DFT results

Formula  Space group  System  Functional  Cell volume per atom [Å^3/atom]  experiment
Fe₃MnNi₁₂  P4/mmm, no. 123  -  r²SCAN  10.9  -
Rb₂NbF₄  I4/mmm, no. 139  -  LDA  17.0  -
ZnAl₂SnO₅  C2/m, no. 12  -  r²SCAN+rVV10  11.3  -
Mg₃ZrPd₁₂  P4/mmm, no. 123  -  r²SCAN  15.4  -
Y₂Ni₄RhGe₃  P-4m2, no. 115  -  r²SCAN  15.7  -
LiCu₆Al₆  Immm, no. 71  -  r²SCAN  13.8  -
CsHfPS₅  P-1, no. 2  -  r²SCAN+rVV10  27.2  -
Cu₃AgO₄  Pmmm, no. 47  -  r²SCAN  11.6  -
Zr₄TiCu  P4/mmm, no. 123  -  optB88-vdW  20.1  -
RePdP₂  Pmc2₁, no. 26  -  r²SCAN+rVV10  14.4  -
TiWCu  P4/nmm, no. 129  -  AM05  14.2  -
Ca₄IrSn₁₂  Im-3m, no. 229  -  r²SCAN  26.1  -
Gd₃O₄  I4/mmm, no. 139  -  r²SCAN  15.6  -
GeFBr  P2₁/m, no. 11  -  rVV10  23.0  -
LiSrY₂(BO₃)₃  P321, no. 150  -  r²SCAN  12.3  -
HfSn₃SSe₇  P3m1, no. 156  -  optB88-vdW  26.5  -
TaNb2  Cmcm  -  PBEsol  17.6  -
NiCrSe4  C2/m  -  r²SCAN+rVV10  19.5  -
HfMoAl  Imma, no. 74  -  r²SCAN  17.5  -
InSbSe₃  Cmc2₁, no. 36  -  rVV10  27.9  -
zinc-blende BP  F-43m  +1% uniaxial strain along [110]  r²SCAN  11.7  unstrained BP (F-43m): volume 11.68 Å³/atom (diffraction)
PtPdNi2SiGe3  Pm  -2.4% uniaxial strain along [001]  SevenNet-l3i5 (machine-learned potential)  14.8  -
Mg₆GeO₈  Cmcm, no. 63  -  HSE06  9.7  -
Cu₂MnCl₄  I-4, no. 82  -  PET-OMat-S (machine-learned potential)  22.9  -
CaAg₂TeS₄  Imma, no. 74  -  r²SCAN  21.3  -
TaRhNiCu  I-4m2, no. 119  -  HSE06  13.2  -
Ag₃BiSe₄  Amm2, no. 38  -  r²SCAN  26.1  -
Ni₅AlSe₈  F-43m, no. 216  -  r²SCAN  18.8  -
SrAu₁₀Sn  Pmmm, no. 47  -  r²SCAN  21.0  -
dehydroxylated pyrophyllite (Al₂Si₄O₁₁)  P-1, no. 2  uniaxial strain ∥ [010]: +0.75%  HSE06+D3(BJ)  12.8  unstrained Al2Si4O11 (P-1): volume 13.06 Å³/atom (diffraction)
Sc₂Mg₂InGa  P-6m2, no. 187  -  r²SCAN  20.9  -
RbAgInBr₆  C2, no. 5  -  r²SCAN+rVV10  34.7  -